DFT results

Calculations on CsYFeS3 [P21/m] with r2SCAN+rVV10 yield a me* (DOS) of 9.4 m_0, a 300 K effective density of conduction-band states NC of 7.2e+20 cm⁻³, an energy of the next same-spin conduction band above the lowest conduction band of 0.23 eV, an effective mass (holes) of 13 m_0, a hole DOS mass mdh of 8.7 m_0 and an effective DOS Nv (T = 300 K) of 6.5e+20 cm⁻³.
Calculations on Y5RhIn4 [P4/mmm] with r2SCAN meta-GGA yield a magnetic Curie temperature of 110 K, a molecular-field ordering temperature of 174 K, a Curie-Weiss temperature θCW of 119 K and an energy span of the magnon dispersion of 666 meV.
With MACE-MPA-0 (machine-learned potential), we obtain for Hf2NiCu3Ga2 [P3m1] (remark: without LO-TO splitting) a highest phonon wavenumber at q = 0 (without LO–TO splitting) of 223 cm⁻¹.
Calculations on IrZn4 [C2/c] with r2SCAN meta-GGA yield a 46 component of the elastic stiffness tensor in Voigt notation of -2.9 GPa.
With r2SCAN+rVV10, we obtain for brushite CaHPO4·2H2O a single-axis rms displacement u_rms (Ca, 298 K) of 0.094 angstrom, a single-axis rms displacement u_rms (H, 298 K) of 0.171 angstrom, a single-axis rms displacement u_rms (P, 298 K) of 0.086 angstrom and a single-axis rms displacement u_rms (O, 298 K) of 0.119 angstrom.
With MS2, we obtain for zircon-type YAsO4 a calculated band gap Eg of 4.65 eV.
With r2SCAN+rVV10, we obtain for BaIn3Bi [I4mm] a total DOS at the Fermi energy calculated with SOC of 0.41 per eV per atom.
With r2SCAN meta-GGA, we obtain for a (110)-oriented NiTa2O6 surface [P42/mnm] a specific surface energy of 1.09 J/m^2.
Calculations on VTaS4 [P21212] with MACE-MPA-0 (machine-learned potential) yield an energy relative to the P2/c ordering of -5.942 meV atom⁻¹.
Calculations on Cd3ZnS2Te2 [P3m1] with Stillinger-Weber (force field) yield a mean atomic volume of 27.8 Å³/atom.
With r2SCAN+rVV10, we obtain for Cu2As4S3Cl2 [P21/m] a shear modulus G of 13.2 GPa, a tensile modulus of 33.8 GPa, a Poisson's ratio of 0.27, a mass per unit volume of 4.05 g/cm3, a K of 24.7 GPa and a universal elastic anisotropy (AU) of 0.24.
With r2SCAN meta-GGA, we obtain for Hg [Cmmm] an average Bader charge of Hg of 0.00 e.
Calculations on Al4GeHfO10 [Amm2] (at 2.5 GPa) with PET-MAD-S 1.6 (machine-learned potential) (remark: without LO-TO splitting) yield a highest phonon wavenumber at q = 0 (without LO–TO splitting) of 901 cm⁻¹.
With r2SCAN meta-GGA, we obtain for DyNi4Au [F-43m] a mean atomic volume of 13.7 Å³/atom.
Calculations on Te-Se-Si-Ge glass (22 at.% Se, 9 at.% Si and 7 at.% Ge, balance Te) with r2SCAN+rVV10 (remark: a learned potential made the glass) yield a specific heat capacity in the harmonic approximation at 100 K of 0.180 J g⁻¹ K⁻¹, a specific heat capacity in the harmonic approximation at 150 K of 0.204 J g⁻¹ K⁻¹, a specific heat capacity in the harmonic approximation at 200 K of 0.217 J g⁻¹ K⁻¹, a specific heat capacity in the harmonic approximation at 250 K of 0.224 J g⁻¹ K⁻¹, a specific heat capacity in the harmonic approximation at 300 K of 0.228 J g⁻¹ K⁻¹ and a specific heat capacity in the harmonic approximation at 400 K of 0.233 J g⁻¹ K⁻¹.
Calculations on Ba3W2O9 [R-3m] with MACE-MPA-0+D3(BJ) (machine-learned potential) yield a mean atomic volume of 14.6 Å³/atom. In the lab, Ba3W2O9 (R-3c) shows a volume of 14.80 Å³/atom (diffraction).